DFT results

ordered Hg0.75Cd0.25Se0.5Te0.5 (Pmm2); r2SCAN; lowest zone-center optical phonon frequency (negative if imaginary) 16.06 1/cm
LaSbTe (I4/mmm); r2SCAN+rVV10; average Bader volume of La 22.5 Å³; average Bader volume of Sb 32.1 Å³; average Bader volume of Te 38.6 Å³
diantimony triselenide (P21/m), electrons; HSE06 + SOC; thermoelectric power at 300 K and a carrier density of 1e+18 cm⁻³ -288 μV/K; thermoelectric power at 300 K and a carrier density of 1e+19 cm⁻³ -119 μV/K; thermoelectric power at 300 K and a carrier density of 1e+20 cm⁻³ -61 μV/K; thermoelectric power at 300 K and a carrier density of 1e+21 cm⁻³ -32 μV/K
Ni2Pd6Te (nickel palladium telluride) (Cmmm); PBEsol; rigidity modulus 55 GPa; Young's modulus 149 GPa
Rb2PdBr3F (Amm2); r2SCAN+rVV10; zz component of the Rb electric-field-gradient tensor in its principal axis system 2.69 ×10²¹ V/m²; EFG asymmetry (Rb) 0.56; magnitude of the Rb quadrupole coupling constant 8.68 MHz; frequency of the uppermost Rb NQR line 4.56 MHz; zz component of the F electric-field-gradient tensor in its principal axis system 12.0 ×10²¹ V/m²; EFG asymmetry (F) 0.17
intermetallic Ag8Al (I4/mmm), +3% isotropic strain within the (110) plane; HISS; density of states within about 0.2 eV of the Fermi energy 0.230 states/eV per atom; E_strained − E_unstrained 6.563 meV/atom; average in-plane stress (σxx + σyy)/2 (tensile > 0) 1.298 GPa
Ba2ScAuO4 (P4/mmm); SCAN+rVV10; calculated lowest direct band-gap energy E_dir 2.220 eV
cubic ruthenium ditelluride, missing tellurium atom; r2SCAN with HSE06 band edges; zero-phonon energy for hole capture at a centre of charge +1 0.54 eV; structural relaxation energy after a defect of charge +1 captures a hole 0.18 eV; average phonon energy for hole capture in charge state +1 17 meV; Huang–Rhys factor (lower bound) for hole capture in the +1 charge state 10.2; classical energy barrier for hole capture by multiphonon emission at charge +1 0.18 eV; photoluminescence peak energy for radiative recombination of a valence-band hole with the defect in charge state +1 0.36 eV
Ba2CaBiO6 (barium calcium bismuth oxide) (Fm-3m); r2SCAN; N(EF) with SOC 0.61 per eV per atom
MnFe2I6Br2 (P-3); r2SCAN+U+rVV10; valence-band separation Ev1 − Ev2 within the VBM spin channel 0.00 eV
Li2Co5GeB2 (P4/mbm); r2SCAN; E_f -0.09 eV atom⁻¹
intermetallic BaIrIn (P21/c); r2SCAN; absorptive part of the interband relative permittivity at 3 eV 10; absorptive part of the interband relative permittivity at 5 eV 5.0
Hg3BeTe4 (mercury beryllium telluride) (I-42m); r2SCAN+rVV10; average Bader volume of Hg 29.2 Å³; average Bader volume of Be 3.1 Å³; average Bader volume of Te 39.5 Å³
intermetallic Hf6RhSn2 (P-62m); mTASK; density of states within about 0.2 eV of the Fermi energy 0.585 states/eV per atom
2H-aluminium nitride, beryllium-on-aluminum substitution next to a carbon-on-nitrogen substitution; PBE0 (remark: Be_Al–C_N(+4) may not be converged; C_N(+4) may not be converged); pair binding energy for Be_{Al}⁰ + C_{N}⁺⁴ ⇌ (Be_{Al}–C_{N})⁺⁴ (> 0 is attractive) 3.83 eV
Cs3NiBr5 (cesium nickel bromide) (C2/m); r2SCAN+U+rVV10; hull distance 42 meV/atom; mass density 4.21 g/cm3
YFe3CoB (yttrium iron cobalt boride) (P6/mmm); r2SCAN + SOC; Co orbital moment for magnetization along the c axis 0.101 Bohr magnetons; mL(Co) with spins along the a direction 0.069 Bohr magnetons
Ca7Mg6Si14 (calcium magnesium silicide) (P6/mmm); r2SCAN; zz component of the Mg electric-field-gradient tensor in its principal axis system 0.41 ×10²¹ V/m²; EFG asymmetry (Mg) 0.05; magnitude of the Mg quadrupole coupling constant 1.99 MHz; frequency of the uppermost Mg NQR line 0.597 MHz
CuAu-type NbIr; r2SCAN; lattice parameter a 2.860 Å; c 3.873 Å; mass density 14.94 g/cm3; mean NN distance 2.800 Å [experiment: a = 2.85, c = 3.861 Å (diffraction), density 15.2 g/cm³ (L1_0)]
LiCeIn2Cl6 (lithium cerium indium chloride) (C2/m); r2SCAN+U; dNN(Li–Cl) 2.56 Å; dNN(Ce–Cl) 2.73 Å; dNN(In–Cl) 3.14 Å
Sc2V2C3 (C2/m); r2SCAN; bulk modulus 171 GPa
Mg2Pd2Pt4B (magnesium palladium platinum boride) (I4/mmm); r2SCAN; zz component of the Mg electric-field-gradient tensor in its principal axis system -0.27 ×10²¹ V/m²; EFG asymmetry (Mg) 0.00; magnitude of the Mg quadrupole coupling constant 1.28 MHz; frequency of the uppermost Mg NQR line 0.384 MHz; EFG asymmetry (Pd) 0.00
SrPdO3 (strontium palladium oxide) (P63mc); SevenNet-0 (machine-learned potential); E_f -1.37 eV atom⁻¹
Pm-3m LaCd(111) on Pbcn BiVO4(010); r2SCAN+rVV10 with HSE06 band edges (remark: this method failed a lab check: a barrier's change between two metals on one substrate); n-SBH 0.286 eV; p-SBH 3.26 eV
intermetallic Pt4CuZn (P4/mmm); r2SCAN; absorptive part of the interband relative permittivity at 0.5 eV 50; absorptive part of the interband relative permittivity at 0.75 eV 45; absorptive part of the interband relative permittivity at 1 eV 35; absorptive part of the interband relative permittivity at 1.25 eV 32; absorptive part of the interband relative permittivity at 1.5 eV 26; absorptive part of the interband relative permittivity at 2 eV 19
Ba4AsPO (Cmcm); r2SCAN+rVV10; hull distance 8 meV/atom; E_coh per atom 4.38 eV atom⁻¹; mass density 4.99 g/cm3
CoMoSeO6 (P21); r2SCAN+U+rVV10; E_f -1.41 eV atom⁻¹
alpha-zinc pyrovanadate (C2/c), nitrogen-on-oxygen substitution, on the 8f position with (x, y, z) = (0.22, 0.27, 0.36); HSE06; transition level ε(+1/0) measured from the VBM 0.84 eV; transition level ε(+1/0) measured down from the CBM 3.19 eV; transition level ε(0/-1) measured from the VBM 1.87 eV; transition level ε(0/-1) measured down from the CBM 2.16 eV
4H-carborundum (P63mc), beryllium-on-silicon substitution next to a phosphorus-on-silicon substitution; r2SCAN; lowest energy found at a separation of 4.36 Å relative to the nearest-neighbor pair (charge state -1) 0.29 eV
TaNi6In (P4/mmm), neutral In-on-Ta antisite, 32-atom cell; HSE06 (remark: doubtful: the average over energy may be far from the value at the Fermi level itself, and can even change the other way); density of states within about 0.4 eV of the Fermi energy 0.324 states/eV per atom
intermetallic TaPd2Pt8 (C2/m); r2SCAN; interband ε2 averaged over 800–2500 nm 83
intermetallic MnPt5 (P-62m); r2SCAN; zz component of the Mn electric-field-gradient tensor in its principal axis system 0.57 ×10²¹ V/m²; EFG asymmetry (Mn) 0.69; magnitude of the Mn quadrupole coupling constant 4.54 MHz; frequency of the uppermost Mn NQR line 1.27 MHz